Compound & Symmetry & Case & Theory & Remark & Result & observed \\
\hline
strontium vanadate fluorapatite (SVAP) & - & Cl substituting for O (Cl_O), site 12i at 0.09 0.34 0.57 & r2SCAN with HSE06 band edges & further charges may be stable & zero-phonon line energy E_ZPL for capture of a hole by the defect with charge 0 3.65 eV; reorganization energy for hole capture by the q = 0 defect 1.14 eV; avg. phonon energy (h⁺ capture at q = 0) 70 meV; lower limit of the Huang-Rhys parameter for hole capture at q = 0 16.4; classical hole capture barrier from the configuration coordinate diagram (initial charge 0) 1.37 eV; emission peak energy for radiative hole capture in charge state 0 2.51 eV & - \\
CaPdCu4 & P-6m2 & - & r²SCAN & - & shear modulus 45.4 GPa; Young's modulus of elasticity 120 GPa; Poisson ratio (ν) 0.32; crystal density 7.24 g cm⁻³; bulk modulus under hydrostatic loading 109 GPa; universal anisotropy factor A_U 0.10 & - \\
barium thiosilicate (Ba2SiS4) & P21/m & - & r2SCAN+rVV10 & - & average atomic basin volume of barium from Bader analysis 26.6 Å³; average atomic basin volume of silicon from Bader analysis 5.5 Å³; average atomic basin volume of sulfur from Bader analysis 31.9 Å³ & - \\
Ba2HfO4 & I4/mmm & - & r2SCAN, quasi-harmonic to first order & - & α_c (300 K, r²SCAN) 12.1 ppm/°C & - \\
cobalt antimony sulfide (CoSbS) & P213 & at 300 K & r²SCAN & - & median MFP of heat-carrying phonons 80 nm; median speed of heat-carrying phonons 3.1 km/s; median τ_ph (heat carriers) 25 ps & - \\
C8H14ClN3O4 & P-1 & - & r2SCAN+rVV10 & - & m_e* (DOS) 7.6 m0; conduction band effective density of states N_c at 300 K 5.3e+20 cm⁻³; gap to the next-higher conduction band 0.05 eV; effective hole mass for density of states calculations 19 m0; effective density of states in the valence band at 300 K 2.1e+21 cm⁻³; energy separation between the two highest valence bands 0.09 eV & - \\
Sc2ZrFe4Ge4 & Immm & - & r²SCAN & - & net spin moment 0.00 Bohr magnetons per atom & - \\
Ga5Bi2 & R-3m & - & r2SCAN+D4 & - & heat of formation 0.15 eV atom⁻¹ & - \\
La3Rh4P4 & Immm & - & r²SCAN & - & NN Rh–P separation 2.37 Å; NN La–P separation 3.11 Å & - \\
C2S (Ca2SiO4) & Pna21 & - & r²SCAN & - & incompressibility 95 GPa & Ca2SiO4 (P21/c): bulk modulus 103 GPa (powder) \\
Ag2AlBSe4 & I-4 & H interstitial (H_i) & r2SCAN, against HSE06's band edges & - & donor transition level below the conduction band minimum 1.44 eV; depth of the defect's deepest level from the nearer band edge 0.93 eV; acceptor charge transition level referenced to the VBM 0.93 eV; formation energy of H_i⁺ at the VBM 0.74 eV & - \\
La2O2S & P63/mmc & - & r²SCAN & - & average atomic basin volume of lanthanum from Bader analysis 19.7 Å³; average atomic basin volume of oxygen from Bader analysis 15.4 Å³; average atomic basin volume of sulfur from Bader analysis 30.0 Å³ & - \\
Rh2Al5 & P63/mmc & Si at infinite dilution & r²SCAN & it replaces Al; with a chemical potential of -0.3 eV for the replaced atom & solution energy relative to the elemental solute 0.45 eV & - \\
HfNbMo & Imma & - & HSEsol & - & density of states within about 0.2 eV of the Fermi energy 0.858 states/eV per atom & - \\
AgZnPS4 & Pna21 & Zn vacancy defect (Vac_Zn) & r2SCAN with HSE06 band edges & further charges may be stable & free-to-bound emission linewidth at 300 K (electron capture in charge state -1) 0.48 eV & - \\
CrPt3 & I4/mmm & - & PBEsol & - & density of states within about 0.2 eV of the Fermi energy 1.222 states/eV per atom; spin polarization near E_F 49.49 %; largest local spin magnetic moment μ_spin 2.424 μB & CrPt3 (Pm-3m): ordered moment 2.22 μB (for Cr, 300 K, ordered alloy) \\